Simulation summary

compound	space group	case	functional	remark	result	measured
Cs2FeGeTe4	I-42m	-	DFT (r2SCAN)	-	net spin moment 0.50 μB per atom	-
tetragonal Mn₂SnTi	P4/mmm	-	DFT (r2SCAN)	-	formation energy from the elements -0.19 eV per atom	-
K3La3CeSe8	R-3m	-	hybrid DFT (HSE06)	-	calculated Eg 2.17 eV	-
orthorhombic CoLaSi₂	Cmcm	-	DFT (PBEsol)	-	average volume per atom 17.4 Å^3/atom	-
orthorhombic B₂ScW	Amm2	-	DFT (PBEsol)	-	minimum optical phonon frequency ω_min at the Γ point (imaginary modes negative) 250.2 cm^-1; electron-phonon coupling strength λ 0.322; electron mean free path λ (300 K) 8.924 nm	-
orthorhombic GaSiTa₃	Cmmm	-	DFT (r2SCAN)	-	electric field gradient Vzz at Ga -3.29 ×10²¹ V/m²; asymmetry parameter of the electric field gradient at Ga 0.21; Ga quadrupolar coupling magnitude 13.6 MHz; highest Ga NQR frequency 6.85 MHz; electric field gradient Vzz at Si 1.16 ×10²¹ V/m²; asymmetry parameter of the electric field gradient at Si 0.50	-
Laves phase Bi₂Cs	Fd3̄m	-	DFT (r2SCAN)	-	longitudinal acoustic velocity (vL) 2.38 km/s; speed of sound (shear) 1.19 km/s; ΘD 116 K	Debye temperature 123 K (single crystal, calorimetric, low-temperature specific heat)
KHgCl3	C2/m	-	r²SCAN+rVV10 shifted to the HSE06 gap	-	principal index of refraction at λ = 589 nm with vibration direction 30° from c 1.75; nb(589 nm) 1.82; refractive index at 589 nm in a direction 28° from the a axis 1.92	-
orthorhombic Cu₂Se₃Si	Imm2	-	PET-OMAD-S (machine-learned potential)	without LO-TO splitting	highest phonon wavenumber at q = 0 (without LO–TO splitting) 416 cm^-1	-
tetragonal GeRu₂SiTh	I4mm	-	DFT (r2SCAN)	-	ε2^inter(0.5 eV) 24; ε2^inter(0.75 eV) 17; ε2^inter(1 eV) 13; ε2^inter(1.25 eV) 12; ε2^inter(1.5 eV) 12; ε2^inter(2 eV) 17	-
tetragonal As₄BeMgSi₂	I4̄2m	cell parameters taken from BeMgGe₂As₄	BEEF-vdW	-	minimum optical phonon frequency ω_min at the Γ point (imaginary modes negative) 97.45 cm^-1	-
rhombohedral AuPd₃Sc₄	R3̄m	-	DFT (r2SCAN)	-	density of states at the Fermi energy 0.62 per eV per atom	-
orthorhombic CaLaSn₂	Amm2	-	DFT (r2SCAN)	-	shortest Sn–Sn bond length 2.98 Å; dNN(La–Sn) 3.28 Å; dNN(Ca–Sn) 3.31 Å	-
hexagonal CuLuO₂	P6₃/mmc	-	DFT (r2SCAN)	-	shear modulus G 39.5 GPa; elastic modulus 108 GPa; negative ratio of transverse to axial strain 0.37; ρ 7.76 g/cm³; bulk modulus 131 GPa; universal anisotropy index A^U 3.7	-
CaAg2	Imma	+3% biaxial strain in the (010) plane, other dimensions held	MACE-MPA-0 (machine-learned potential)	-	minimum optical phonon frequency ω_min at the Γ point (imaginary modes negative) 50.55 cm^-1	-
monoclinic F₅SrTm	C2/c	-	DFT (r2SCAN)	-	formation energy from the elements -4.44 eV per atom	-
orthorhombic O₃SrTa	Pnma	-	DFT (r2SCAN)	-	resistivity–mean free path product along the worst axis 15.0 ×10⁻¹⁶ Ω m²	-
orthorhombic HfNO₂Y	I2₁2₁2₁	-	LAK	-	calculated minimum direct band gap 3.695 eV	-
orthorhombic CuZn₂	Cmcm	-	DFT (r2SCAN)	-	ε2^inter(0.5 eV) 46; ε2^inter(0.75 eV) 14; ε2^inter(1 eV) 7.8; ε2^inter(1.25 eV) 4.6; ε2^inter(1.5 eV) 4.7; ε2^inter(2 eV) 6.2	-
orthorhombic BaKP	Pnma	temperature: 300	Boltzmann equation in PET-MAD, on a structure that the potential relaxed and DFT didn't	-	orientationally averaged κph at T = 300 K from the BTE with MLIP force constants 0.78 W m⁻¹ K⁻¹; κL along the highest-κL direction (BTE, MLIP, 300 K) 0.93 W m⁻¹ K⁻¹; Boltzmann-transport lattice thermal conductivity κl along the poorest-conducting direction at 300 K from a machine-learned force field 0.67 W m⁻¹ K⁻¹; max/min LTC anisotropy at 300 K (MLIP-BTE) 1.37; average isotopically pure lattice thermal conductivity at 300 K (BTE, machine-learning potential) 0.78 W m⁻¹ K⁻¹; mean relative phonon linewidth at 300 K (BTE, machine-learning potential) 5.02 %	-
rhombohedral C₂EuN₂O₂	R3c	-	DFT (r2SCAN)	-	bulk modulus B0 62 GPa	-
Cu2C5NH4SCl	Pc	-	DFT (r2SCAN)	-	elastic stiffness constant C11 40.6 GPa; elastic stiffness constant C12 16.9 GPa; elastic stiffness constant C13 18.6 GPa; elastic stiffness constant C22 95.2 GPa; elastic stiffness constant C23 19.6 GPa; elastic stiffness constant C33 29.8 GPa	-
amorphous Ta₀.₅₈Ti₀.₄₂O₂.₂₉	-	-	r²SCAN+rVV10	a learned potential made the glass	mass density 6.353 g/cm³; Young's modulus E 96.728 GPa; average coordination number of the cations 5.618; average bond distance 1.942 Å; energy of formation from the elements -3.117 eV per atom	-
orthorhombic AlSc₃Zn₂	Cmmm	(010) surface plane	r²SCAN+rVV10	-	E_surf 1.55 J/m2	-
Ag2BiSbTe4	P2/m	-	r²SCAN+rVV10	-	unscreened free-electron (Drude) plasma energy 1.56 eV; minimum unscreened plasma energy over polarizations 1.49 eV; position of the lowest plasmon resonance 15.32 eV; onset of interband transitions 0.55 eV; solar energy absorption of an opaque layer 34 %; visible light transmittance of a 10 nm film 5 %	-
trigonal Al₆Co₅	P3̄m1	-	DFT (r2SCAN)	-	average volume per atom 12.3 Å^3/atom	-
tetragonal Co₃Fe₂	I4/mmm	-	DFT (r2SCAN)	-	bulk modulus B0 202 GPa	-
tetragonal AsPt₂Sr	I4̄2d	-	DFT (PBEsol)	-	average volume per atom 26.0 Å^3/atom	-
orthorhombic CeCl₈Cu₂Tl	Cmmm	-	r²SCAN+U	-	energy above the convex hull 135 meV per atom; ρ 3.59 g/cm³	-
rhombohedral Ba₂LaO₆Ru	R3̄	+2% strain applied along the [0001] axis	hybrid DFT (HSE06)	not the ground state	maximum site-projected spin moment 1.889 μ_B; E_strain 1.845 meV per atom; σ (uniaxial, tension positive) 1.767 GPa	unstrained Ba2LaO6Ru (P-1): ordered moment 1.96 μB (powder, for Ru, neutron diffraction)
Rb2HgMnCl6	Fm-3m	-	r²SCAN+U+rVV10	-	energy above the convex hull 24 meV per atom; ρ 3.91 g/cm³; E_form (SOC) -1.642 eV per atom	-
rhombohedral Au₃GeSr₂	R3̄m	-	hybrid DFT (HSE06)	-	average volume per atom 23.0 Å^3/atom	-